DFT results

- PbZnS2 (P-4m2), on the lattice of CdZnS2: DFT-HSE06 theoretical smallest direct gap 2.215 eV
- TlTaS₂ (P6̄m2): vdW-DF-cx crystallographic density D_x 8.65 g/cm^3, E_hull (compound itself excluded from the hull) 21 meV/atom, DOS at the Fermi level 0.40 per eV per atom
- Li₂MgZrO₄ (Imm2): DFT-r2SCAN E_form -2.9 eV/atom
- Y₂SiGeO₇ (Cm), -1% uniaxial strain along [010]: HSEsol theoretical smallest direct gap 6.175 eV
- cubic barium zirconium oxide (Pm3̄m): DFT-HSE06 static relative permittivity 55; vs experiment: static permittivity = 43 (cubic perovskite)
- caesium chromium tribromide (CsCrBr₃) (C2/c): r²SCAN+U crystallographic density D_x 4.24 g/cm^3, E_hull (compound itself excluded from the hull) -31 meV/atom
- ScTi₃S₆ (Cmc2₁): DFT-r2SCAN E_form -1.8 eV/atom
- SrV₂F₁₂ (P4̄m2): DFT-HSE06 theoretical bandgap energy 4.8 eV
- Li₂ZrBr₄Cl₂ (Cc): DFT-r2SCAN E_form -1.8 eV/atom
- SrRh₃Ga₂ (P6/mmm): DFT-r2SCAN E_form -0.7 eV/atom
- fluorite-type AuGa₂, +2.4% uniaxial strain along [001], other dimensions held: DFT-PBEsol frequency of the lowest Γ-point optical mode (negative values denote imaginary frequencies) 130.4 cm⁻¹, phonon-induced electrical resistivity parallel to the basal plane at 300 K 10.25 micro-ohm cm, c-axis electron-phonon resistivity at 300 K 9.673 micro-ohm cm, electron-phonon coupling constant λ 0.535, electronic mean free path at T = 300 K 10.85 nm; vs experiment: unstrained AuGa2 (Fm-3m): resistivity = 13 μΩ cm (295 K, quoted from Jan et al.), resistivity = 12.9 μΩ cm (293 K, quoted from Jan and Pearson); unstrained AuGa2 (fluorite, Fm-3m): electron–phonon coupling constant = 0.442 (single crystal, by McMillan's formula, from measured Tc, assuming mu* = 0.1)
- sodium monoxide (Na₂O) (Fm3̄m): PET-OMAD-S (machine-learned potential) average volume per atom 14 Å³/atom; vs experiment: volume = 14.25 Å³/atom (diffraction)
- dibismuth tritelluride (Bi₂Te₃) (R3m): r²SCAN with spin-orbit coupling r2SCAN+SOC band gap 0.28 eV; vs experiment: Bi2Te3 (phase not stated): band gap = 0.15 eV (approximate value)
- KZrRh5As2 (P4/mmm): DFT-PBE magnetization M 0.0 μB/atom
- Nb₄O₅ (P4₂/nmc): DFT-r2SCAN crystallographic density D_x 7.02 g/cm^3, E_hull (compound itself excluded from the hull) 1 meV/atom, cohesive energy 6.85 eV/atom
- ScHfON (P4/mmm): DFT-r2SCAN magnetization M 0.0 μB/atom
- fcc copper, -1.5% biaxial strain in the (001) plane: DFT-PBEsol phonon-induced electrical resistivity parallel to the basal plane at 300 K 1.623 micro-ohm cm, c-axis electron-phonon resistivity at 300 K 1.615 micro-ohm cm, electron-phonon coupling constant λ 0.116, electronic mean free path at T = 300 K 41.27 nm; vs experiment: unstrained Cu (Fm-3m): electron–phonon coupling constant = 0.13 (tunnelling); unstrained Cu (fcc, Fm-3m): resistivity = 1.7 μΩ cm (293 K), resistivity = 1.7 μΩ cm (298 K)
- K₂Cd₃BH₄ (P3): r²SCAN+rVV10, for the best-conducting or the mean polarisation photon energy at which the interband ε_2 reaches 1 for the best-conducting or the mean polarization 1.24 eV, energy of the lowest-lying plasmon mode for the most conducting or the mean polarization 1.30 eV
- LiSr₂Mg₇P₂ (P4/nmm): DFT-PBEsol E_form -0.4 eV/atom
- Na₃Cr₃TiO₈ (R3̄m): r²SCAN+U largest atomic magnetic moment 2.44 Bohr magnetons, J_s 0.00 T, E(lowest non-FM order) − E(FM) -17 meV per magnetic atom
- LiAuZn (P3m1): r²SCAN, from the optical spectrum free-carrier plasma energy 7.04 eV
- Pt₃Se₂I₂ (R3m): DFT-PBE average volume per atom 44 Å³/atom
- zinc blende indium monophosphide (F4̄3m), at 2 GPa: Vashishta (force field) average volume per atom 25 Å³/atom; vs experiment: InP (F-43m) at ambient pressure: volume = 25.41 Å³/atom (diffraction)
- Zn(OCN)₂ (C2/m): r²SCAN+rVV10 average volume per atom 12 Å³/atom
- Th5Sn3 (P63/mcm): DFT-r2SCAN magnetization M 0.0 μB/atom
- Li₃Be₂I₇ (Cmce): DFT-HSE06 theoretical bandgap energy 4.4 eV
- Rb2Ni2Br3Cl3 (P63/mmc): r²SCAN+rVV10 theoretical bandgap energy 2.1 eV
- rock salt titanium(IV) carbide (Fm3̄m), -0.5% uniaxial strain along [111]: DFT-PBEsol product of resistivity and electron mean free path along the c direction 22.30 10⁻¹⁶ Ω m², strain energy E_s 0.323 meV/atom, uniaxial stress (tension positive) -2.078 GPa
- Li₄Ru₇As₆ (Im3̄m): DFT-PBE E_form -0.3 eV/atom
- SrCe₂N₃ (P3̄m1): DFT-r2SCAN average volume per atom 17 Å³/atom
- anti-K2NiF4-type Sr₄Sb₂O, +4.5% shear strain between [100] and [001]: mBJ theoretical bandgap energy 1.4 eV
- Ca₂In₅Si (P4/mmm): DFT-r2SCAN average volume per atom 24 Å³/atom